Computed values

Formula & Symmetry & System & Method & Remark & Result & experiment \\
\hline
OsGaAl & P4/nmm & - & r2SCAN+rVV10 & - & electron density-of-states effective mass 1.48 m0; m*e along the lightest axis 0.46 m0; effective electron mass mn* in the direction of largest mass 0.62 m0; energy separation to the next conduction band at the CBM 1.90 eV; hole DOS mass 0.56 m0; hole effective mass in the lightest direction 0.14 m0 & - \\
MnFeO₄ & P312 & - & r2SCAN meta-GGA & - & mean atomic volume 9.1 Å³ per atom & - \\
Zr2MoC & P63/mmc & - & DFT (PBEsol) & without LO-TO splitting & top zone-centre optical mode 541 cm-1 & - \\
Bi₂HgTe₃ & P-3m1 & - & r2SCAN meta-GGA & - & mean atomic volume 36.0 Å³ per atom & - \\
SrHg & Pm-3m & - & r2SCAN, for the best-conducting or the mean polarisation & - & lowest plasmon excitation energy (polarization-averaged or polarized along the best-conducting direction) 3.96 eV & - \\
CaNi₂Si₂ & I4/mmm & - & DFT (PBEsol) & - & ΔEf -0.70 eV per atom & - \\
NaRh₂P₂ & I4/mmm & - & r2SCAN, for the best-conducting or the mean polarisation & - & lowest plasmon excitation energy (polarization-averaged or polarized along the best-conducting direction) 19.61 eV & - \\
TaP & I41md & (110) surface, 7.1 Å film & DFT (PBEsol) & - & WF 4.24 eV & - \\
GaAs, doped with 10^19.21 cm⁻³ Be, grown at 950 °C with anion share 0.41 & - & - & r2SCAN & - & log10 of the hole concentration in cm⁻³ 19.21; acceptor ionization energy EA 0.0202 eV; log10 of the compensating charge density in e/cm³ 12.92; supersaturation in energy terms -0.771 eV & - \\
IrAuCd₂H₂ & P4/mmm & - & r2SCAN meta-GGA & - & density 12.89 g/cm^3; cohesive energy 2.88 eV per atom; DOS at EF 0.21 per eV per atom & - \\
Pr₂Os₃Rh₃B₄ & P6/mmm & - & r2SCAN+rVV10 & - & density 12.31 g/cm^3; decomposition energy ΔEd (compound minus competing phases) 86 meV atom⁻¹; DOS at EF 0.52 per eV per atom & - \\
Na₃VO₄ (trisodium vanadate) & I-42m & - & HSE06 hybrid DFT & - & computed smallest valence-to-conduction band separation at the same k-point 5.79 eV & - \\
ZrS2 & P-3m1 & - & PBE+D3(BJ) & - & static dielectric constant κ 36.7 & static permittivity = 34.5 (CdI2 type, in the basal plane, 298 K, infrared reflectance) \\
RbCaSb & P63/mmc & - & HSE06 hybrid DFT & - & computed energy band gap 0.90 eV & - \\
VTeSe & - & nanosheet, 2L, parallel, top-layer Se over bottom-layer Te & vdW-DF & doubtful & N(E) within ~0.2 eV of EF 0.251 states/eV per atom; degree of spin polarisation around EF -20.49 % & - \\
ordered Al₀.₅In₀.₅P & P-4m2 & - & GW (G0W0 from PBE) & - & computed energy band gap 2.10 eV & Al0.5In0.5P (alloy, F-43m): smallest direct gap = 2.61 eV (film, 6e+17 carriers per cm³, p-type cladding layer in laser structure, photoreflectance) \\
Co3AuN & Pm-3m & double counting: fixed, kelvin: 600 & PBEsol+DMFT at 600 K with a fixed double counting, paramagnetic & - & energy gap from paramagnetic DMFT 0.0 eV; m*/m_band (DMFT) 3.0; DMFT electronic specific heat coefficient per formula unit 95.7 mJ/(mol K²); maximum persistent local moment μ_loc (one Cartesian component, paramagnetic DMFT) 1.0 μ_B; maximum instantaneous local moment along a single axis (DMFT) 1.65 μ_B & - \\
RbAgUSe₃ & Cmcm & - & DFT (PBE) & - & density 6.19 g/cm^3; decomposition energy ΔEd (compound minus competing phases) -71 meV atom⁻¹; cohesive energy 3.94 eV per atom; DOS at EF 0.50 per eV per atom & - \\
AlBN₂ & P3m1 & -1.5% axial strain in the [1-100] direction & DFT (PBEsol) & - & mean atomic volume 8.1 Å³ per atom & - \\
SrCaCu₄O₄ & I-4m2 & - & r2SCAN meta-GGA & - & mean atomic volume 13.9 Å³ per atom & - \\
B1 caesium fluoride & - & (001) in-plane biaxial strain of +4.5%, no out-of-plane cell relaxation & DFT (PBEsol) & - & static dielectric constant κ 18.2 & unstrained CsF (Fm-3m): static permittivity = 8.108 (300 K) \\
Hg₅O₃ & C2 & - & rev-vdW-DF2 & - & magnetic moment per atom 0.00 μ_B/atom & - \\
ordered Sb₂Se₀.₅Te₂.₅ & Cm & nanosheet, 1 monolayer & PBE+D3(BJ) & - & cleavage energy 0.46 J m-2 & - \\
RhTl₂ & I4/mcm & - & DFT (PBE) & - & magnetic moment per atom 0.00 μ_B/atom & - \\
AgSe₃I & Pmna & - & r2SCAN+rVV10 & - & mean atomic volume 28.5 Å³ per atom & volume = 28.29 Å³/atom (diffraction) \\
Ba₂GaH₆(BH₄) & R3m & - & DFT (PBE) & - & ΔEf -0.32 eV per atom & - \\
BaTa₂S₄ & Pmm2 & - & HSE06 hybrid DFT & - & computed smallest valence-to-conduction band separation at the same k-point 1.25 eV; computed band-gap energy (incl. SOC) 0.94 eV & - \\
hexagonal close-packed technetium & - & - & r2SCAN meta-GGA & - & N(E) within ~0.2 eV of EF 0.996 states/eV per atom; ⟨vF⟩ 5.421 10⁵ m/s; direction-averaged Drude plasma frequency 8.321 eV; ħω_p,ab 7.717 eV; ωp ∥ c 9.413 eV; ρ0λ averaged over transport directions 4.884 10⁻¹⁶ Ω m² & - \\
ScSn₃Cl₉ & R-3 & - & r2SCAN+rVV10 & - & mean atomic volume 27.6 Å³ per atom & - \\
ReMn & Fd-3m & - & r2SCAN meta-GGA & - & density 14.26 g/cm^3; decomposition energy ΔEd (compound minus competing phases) -25 meV atom⁻¹; cohesive energy 5.41 eV per atom; DOS at EF 0.34 per eV per atom & - \\
L12 Ni₃Ge & - & pressurized to 4 GPa & r2SCAN meta-GGA & without LO-TO splitting & top zone-centre optical mode 309 cm-1 & - \\
AlTeBr & Pca2₁ & - & HSE06 hybrid DFT & - & computed smallest valence-to-conduction band separation at the same k-point 3.90 eV & - \\